TiAs2O7 (space group C2/c) by HSE06 → calculated band gap Eg 4.58 eV
calcium indium sulfide (CaIn2S4) (space group Cccm) by LDA → calculated band gap Eg 1.93 eV; vs measured: CaIn2S4 (Fd-3m): optical gap 2.03 eV (powder, direct, hydrothermal microspheres, UV-Vis DRS Tauc plot)
Sc5Ti2B8C2H2 (space group R-3m) by r2SCAN → calculated band gap Eg 0.00 eV
HfSc (space group Pmmn) by r2SCAN → calculated band gap Eg 0.00 eV
TaTl3S4 (space group I-43m), structure from r2SCAN with the rVV10 vdW correction by DD-RSH-CAM with spin-orbit coupling → calculated band gap Eg 3.02 eV; vs measured: optical gap 2.6 eV (optical transmittance edge)
AuIr2La6Te3 (space group C2/m) by r2SCAN+rVV10 → calculated band gap Eg 0.00 eV
NbW2Co4 (space group I4mm), on the lattice of NbW2Mo4 by WC → calculated band gap Eg 0.00 eV
ordered BaSe0.5S0.5 (space group R-3m) by HSE06 → calculated band gap Eg 2.90 eV
ZnErCsSe3 (space group Cmcm), structure from r2SCAN with the rVV10 vdW correction by HLE17 (remark: 4f levels left out) → calculated band gap Eg 2.80 eV; vs measured: optical gap 2.56 eV (for the face normal to the 10.9 Å axis, at an unstated temperature, by optical absorption, on a single crystal)
hydrogen (H) (space group Pa-3), under 4 GPa by rVV10 (remark: doubtful: two programs disagree under rVV10) → calculated band gap Eg 8.01 eV; vs measured: H2 (solid, P63/mmc) at ambient pressure: optical gap 11.1 eV (solid hydrogen, absorption edge, approximate)
aluminium nitride (AlN) (space group F-43m) by HSE06 → calculated band gap Eg 4.56 eV; vs measured: band gap 5.4 eV (zincblende, 0 K)
GaIn2P2As (space group Cm) by HSE06 → calculated band gap Eg 1.20 eV